Calculated properties

Formula; Symmetry; Case; Functional; Result; expt.
Ag/ZnO(0001) stack; -; -; r2SCAN; energy per unit interface area 1.08 J/m2; -
cubic AlAuAgCu; F-43m; -; r2SCAN; D(EF) 0.25 per eV per atom; -
orthorhombic CoFeMn2; Amm2; (001)-plane biaxial strain: -0.5%; r2SCAN; "electronic DOS in a window of about ±0.2 eV centered on the Fermi energy 1.250 states/eV per atom; ΔE vs. the undeformed cell 0.953 meV per atom; mean in-plane normal stress in the tension-positive convention -2.952 GPa"; -
monoclinic CoNa2GeO4; Pc; -; r2SCAN+U; "rigidity modulus 27.1 GPa; modulus of elasticity 72.7 GPa; Poisson's ratio 0.34; theoretical density 3.75 g/cm^3; bulk modulus 74.4 GPa; universal anisotropy factor AU 0.93"; -
rhombohedral SmRbS2; R-3m; -; r2SCAN+rVV10; "mh (∥ ab) 0.65 m₀; c-axis hole effective mass 4.0 m₀"; -
tetragonal MoThBa2O6; I4/m; -; r2SCAN+U; "Mo–O nearest-neighbor distance 2.02 Å; Th–O nearest-neighbor distance 2.27 Å; Ba–O nearest-neighbor distance 2.81 Å"; -
rhombohedral SnAu5; R32; -; r2SCAN; volume per atom 18.4 Å³/atom; volume 17.88 Å³/atom (diffraction)
orthorhombic Ca6Si2Bi; Immm; -; r2SCAN; "unscreened Drude plasma frequency ħω_p 0.95 eV; lowest bulk plasmon energy 11.86 eV; total solar absorptance of an opaque surface 58 %; fraction of daylight transmitted by a 10-nm-thick film 32 %; spectral extent of optical hyperbolicity 0.00 eV; mean interband ε″ (800–2500 nm) 10"; -
needle-like strontium hafnium selenide; -; -; a fit to the RPA's screening (on r2SCAN's bands); range-separation parameter μ 1.24 Å⁻¹; -
hexagonal InAuGd; P-62m; -; r2SCAN; bulk modulus 91 GPa; -
orthorhombic CuIr3Hf4; Pmm2; -; r2SCAN; "density of states at the Fermi level with spin-orbit coupling 0.52 per eV per atom; cohesive energy with SOC 6.72 eV per atom"; -
monoclinic Np2NaCs3S6; C2/m; -; r2SCAN+rVV10; theoretical bandgap energy 1.16 eV; -
tetragonal ZnAlMn2; P4/mmm; -; PBEsol; bulk modulus 136 GPa; -
1T-PtSe2; P-3m1; +3.38% shear strain between [1-100] and [11-20]; r2SCAN+D3(BJ); "electronic DOS in a window of about ±0.2 eV centered on the Fermi energy 0.160 states/eV per atom; ⟨vF⟩ 3.451 10⁵ m/s; ΔE vs. the undeformed cell 4.678 meV per atom; σ_shear 2.101 GPa"; -
monoclinic MnSb4Se7; Cm; -; HSE06; "theoretical Eg (direct) 0.92 eV; theoretical band gap with SOC 0.76 eV"; -
rhombohedral Zn4Cd3S7; R3m; -; r2SCAN; lowest q = 0 optical phonon frequency ν_opt (minus sign if imaginary) 25.76 cm^-1; -